We ran r²SCAN0 on W [Im-3m] and found that its V/N is 15.7 A^3/atom. Experimentally, W (Im-3m) has a volume of 15.85 Å³/atom (diffraction).
When Cs₂GaP₃O₁₀ [P2₁/c] is calculated with HSE, the calculated Eg is 6.31 eV.
When A15 V3Pt [Pm-3n] (-1.5% uniaxial strain along [110]) is calculated with CHGNet 0.3.0 (machine-learned potential), the energy relative to the unstrained structure is 0.080 meV per atom and the applied uniaxial stress (σ > 0 for tension) is -0.124 GPa.
We ran r²SCAN+rVV10 on Te₄O₉ [R-3] and found that its second-order elastic constant C15 is 11.6 GPa.
We ran HSE on Ba₂Ga₆O₁₁ (barium gallium oxide) [Pnnm] and found that its calculated Eg is 4.54 eV.
We ran HSE06+SOC on negative charge carriers (e⁻) in β-Ba₃Y(BO₃)₃ and found that its thermoelectric power at 900 K and a carrier density of 1e+18 cm⁻³ is -732 μV/K, its thermoelectric power at 900 K and a carrier density of 1e+19 cm⁻³ is -534 μV/K, its thermoelectric power at 900 K and a carrier density of 1e+20 cm⁻³ is -338 μV/K and its thermoelectric power at 900 K and a carrier density of 1e+21 cm⁻³ is -153 μV/K.
When Ba₂RhIrGe₂ (barium rhodium iridium germanide) [P-4m2] is calculated with r²SCAN+rVV10, the plasma energy ħω_p is 2.44 eV, the root-mean-square Fermi velocity is 3.86 ×10⁵ m/s, the electrical resistivity times electron MFP is 33.5 ×10⁻¹⁶ Ω m², the minimum plasma energy ħω_p is 1.68 eV, the maximum plasma frequency is 2.74 eV and the ρλ product along the best axis is 27.2 ×10⁻¹⁶ Ω m².
We ran r²SCAN on Sc₅GeS₄ [I4/m] and found that its absolute value of eQV_zz/h at the sulfur nucleus is 0.705 MHz and its position of the highest-frequency peak in the sulfur NQR spectrum is 0.391 MHz.
When rock-salt rubidium chloride [Fm-3m] is calculated with PBE0, the long-wavelength transverse optical (TO) phonon frequency is 106 cm^-1. In experiments on it, the zone-centre TO phonon is 116 cm⁻¹ (infrared reflectivity oscillator fit).
When BaCa₂Te₃ (barium calcium telluride) [P-3m1] is calculated with r²SCAN+rVV10, the Pugh ratio (K/G) is 1.64, the longitudinal wave velocity is 3.84 km s⁻¹, the sound velocity vT (shear mode) is 2.23 km s⁻¹, the Debye sound velocity vD is 2.47 km s⁻¹, the T_Debye is 224 K and the κph,min is 0.43 W/(m K).
We ran HSE on the Si 2p3/2 core level of Mn3Al9Si [P63/mmc] and found that its XPS binding energy referenced to EF is 99.43 eV.
We ran DFT-LDA on ZrMoN (zirconium molybdenum nitride) [P4/nmm] and found that its D(E) averaged from about 0.2 eV below to about 0.2 eV above EF is 0.429 states/eV per atom.
When Ac6CdSi2S14 [P3] is calculated with r²SCAN+rVV10, the average atomic basin volume of cadmium from Bader analysis is 16.6 Å^3, the average atomic basin volume of actinium from Bader analysis is 24.0 Å^3, the average atomic basin volume of silicon from Bader analysis is 5.5 Å^3 and the average atomic basin volume of sulfur from Bader analysis is 29.3 Å^3.
When Mg6Ga5Sn [Immm] is calculated with r²SCAN, the wavelength of the reflectance dip is 720 nm and the reflectance at the dip minimum is 66 %.
When Zr₃Mn₂Ga₆ intermetallic [Pmmn] is calculated with r²SCAN, the volume dependence of the magnetic moment, ∂ln m/∂ln V is 0.93 and the B is 103 GPa.
We ran r²SCAN+U on LaCo₃O₆ (lanthanum cobalt oxide) [C2/m] and found that its electric field gradient (EFG) Vzz at lanthanum nuclei is -28.4 ×10²¹ V/m², its η of the EFG at La is 0.00, its absolute value of eQV_zz/h at the lanthanum nucleus is 141 MHz and its position of the highest-frequency peak in the lanthanum NQR spectrum is 30.3 MHz.
When Ti₂SiGeO₈ [I-4m2] is calculated with r²SCAN, the density is 4.457 g/cm^3, the mean nearest-neighbor separation is 1.726 Å, the lattice parameter a is 6.306 Å, the cell parameter along the c axis is 6.080 Å and the average distance from the Ti site to the atoms in its nearest-neighbour shell is 2.049 Å.
We ran r²SCAN+rVV10 on Ba₂ScUS₆ (barium scandium uranium sulfide) [P2₁/c] and found that its average partial charge on barium by Bader partitioning is 1.53 e, its average partial charge on scandium by Bader partitioning is 1.88 e, its average partial charge on uranium by Bader partitioning is 2.17 e and its average partial charge on sulfur by Bader partitioning is -1.18 e.
When cubic BaSnO₃(100) deposited on orthorhombic LaOS(201) is calculated with r²SCAN+rVV10, the separation work is 1.64 J/m^2, the shortest interatomic distance across the interface is 1.94 Å and the interfacial dipole energy is -0.30 eV.
When S migration by the interstitial mechanism in GeO2 (α-quartz, charge +2) is calculated with RPA+ on HSE06's orbitals (remark: this method missed its lab check), the ΔEm for three-dimensional migration is 1.20 eV.
We ran r²SCAN+rVV10 with HSE06 band edges on P on S's site in HfS2 [R-3m] and found that its PL band width W(300 K) for electron capture by the 0 state is 0.38 eV.
We ran r²SCAN on Mn₅O₈ (manganese oxide) [C2/m] and found that its phonon mean free path at 50% cumulative lattice thermal conductivity at 300 K (BTE, r2SCAN) is 47.6 nm and its fractional four-phonon contribution to the inverse lifetime of heat-carrying phonons at 300 K from Boltzmann transport theory at the r2SCAN level is 5.5 %.
We ran vdW-DF-cx on Sr(NO3)2 [Pa-3] and found that its calculated min. direct gap is 3.81 eV.
When a neutral Mg-on-Pt antisite (next to 4 Mo and 8 Pt) in MgMoPt6 [P4/mmm] (32-atom cell) is calculated with r²SCAN, the D(E) averaged from about 0.4 eV below to about 0.4 eV above EF is 0.584 states/eV per atom.
We ran GGA-PBEsol on the (001) surface of Pt₃Ag₂ intermetallic [I4/mmm] (10.1 Å thin film) and found that its calculated Eg is 0.00 eV.
We ran r²SCAN on double perovskite NaLa₂OsO₆ and found that its density is 7.25 g/cm^3, its formation energy ΔEcp relative to the most competing phases is -38 meV per atom and its cohesive energy is 6.06 eV per atom.
We ran HSE on As₂TeSeI₂ [Pm] and found that its calculated min. direct gap is 1.55 eV, its calculated fundamental gap including spin–orbit effects is 1.29 eV and its calculated SOC-corrected minimum direct gap is 1.41 eV.
When HfNiCuAl intermetallic [P-6m2] is calculated with r²SCAN, the 450 nm reflectance is 47 %, the 550 nm reflectance is 46 %, the 633 nm reflectance is 44 % and the 650 nm reflectance is 44 %.
When CsAgNiF₅ (cesium silver nickel fluoride) [Imma] is calculated with r²SCAN+U, the VBM offset between the two spin channels is 0.11 eV and the CBM offset between the two spin channels is 3.21 eV.
When HgGe₅Si₂SbAs [P3m1] is calculated with Meep, on r²SCAN with the gap of HSE06, the wire-grid PER at 365 nm is 44.5 dB and the wire-grid transmission for the passed polarisation at 365 nm is 57 %.
We ran r²SCAN on BaMoFeP2 [I-4m2] and found that its mean imaginary part of the interband dielectric function from 800 to 2500 nm is 19.
We ran HSE on Sr₂Ag₂TeSeF₂ [P4mm] and found that its calculated min. direct gap is 1.93 eV, its calculated fundamental gap including spin–orbit effects is 1.73 eV and its calculated SOC-corrected minimum direct gap is 1.73 eV.